First-principles data

1. K₂Be(SeO₄)₂·2H₂O(011) surface (P2₁/c, no. 14), outermost layer OH, subsurface O, from the bulk band edges: HSE surface electron affinity 2.2 eV
2. Ag1 F4 O2 Re1 (P4̄2₁m, no. 113): r2SCAN+rVV10 E(VB) − E(VB−1) 0.00 eV
3. Cl4 Cs1 K1 Pb1 (I4mm, no. 107): r2SCAN+rVV10 shifted to the HSE06 gap refractive index extrapolated to infinite wavelength 1.77, optical permittivity ε_opt 3.12, refractive index at 589 nm 1.83, static electronic birefringence 0.033, birefringence at 589 nm 0.057, Abbe number (νd) 16
4. ML WSSe (S side down) in contact with NbS₂: r2SCAN+rVV10 with HSE06 band edges (remark: this method failed a lab check: a barrier's change between two contacts, against spectra) n-type Schottky barrier 1.77 eV, p-type Schottky barrier 0.16 eV
5. Se1 Ta2 (P4/nmm, no. 129): r²SCAN EPC constant λ 1.12, share of the total EPC constant due to the three lowest-frequency phonon branches 51 %, superconducting transition temperature 8.7 K, anisotropic superconducting transition temperature 9.3 K, McMillan Tc 8.7 K, Tc (Allen-Dynes) 9.4 K [experiment: electron–phonon coupling constant 0.61 (layered tetragonal, tP6, ceramic, by McMillan's formula, heat capacity with McMillan equation), superconducting temperature 3.8 K (by susceptibility, resistivity and heat capacity, on a polycrystal)]
6. amorphous Hf-doped La₂O₃ (17 cation % Hf): r2SCAN+rVV10 (remark: a learned potential made the glass; this method failed its lab check; its conductivities tend to be low) Allen-Feldman thermal conductivity at 100 K 0.452 W/(m·K), Allen-Feldman thermal conductivity at 150 K 0.587 W/(m·K), Allen-Feldman thermal conductivity at 200 K 0.672 W/(m·K), Allen-Feldman thermal conductivity at 250 K 0.727 W/(m·K), Allen-Feldman thermal conductivity at 400 K 0.805 W/(m·K), Allen-Feldman thermal conductivity at 500 K 0.826 W/(m·K)
7. Si3 Sn2 (Imm2, no. 44), at 6 GPa: r2SCAN+SOC near-Fermi-level density of states (DOS, window half-width ≈ 0.2 eV) 0.063 states/eV per atom
8. monoclinic HfO₂(111)/orthorhombic YCuS₂(100) heterojunction: r2SCAN+rVV10 with HSE06 band edges valence band lineup (HfO₂ measured from YCuS₂) -2.52 eV, conduction band lineup (HfO₂ measured from YCuS₂) 0.497 eV
9. P8 Sc3 Ti5 (R3̄m, no. 166): DFT-LDA (remark: doubtful: it includes the strain energy of another functional's geometry) ΔEf -1.4 eV atom⁻¹
10. Au1 Ba2 Bi2 Li1 (P6̄m2, no. 187): HSE calculated E_gap with SO coupling 0.11 eV
11. tungsten trioxide (P2₁/c, no. 14), substitutional antimony on the tungsten site (SbW): HSE zero-phonon line for electron capture in charge state 0 2.14 eV, relaxation energy E_rel (electron capture, initial charge 0) 1.47 eV, mean phonon energy ħω for electron capture at q = 0 56 meV, lower-bound estimate of the Huang–Rhys parameter S for electron trapping in charge state 0 26.3, classical CC-diagram barrier to nonradiative electron trapping by a defect of charge 0 0.08 eV
12. Ba3Au2Al9 (Immm): r²SCAN (remark: metallic, and in good metals electrons carry most of the heat) Pugh's ductility index (B/G) 1.41, longitudinal sound velocity 4.40 km s⁻¹, transverse elastic wave velocity vt 2.66 km s⁻¹, Debye sound velocity vD 2.94 km s⁻¹, Debye temperature TD 302 K, minimum lattice contribution to the thermal conductivity 0.64 W/(m·K)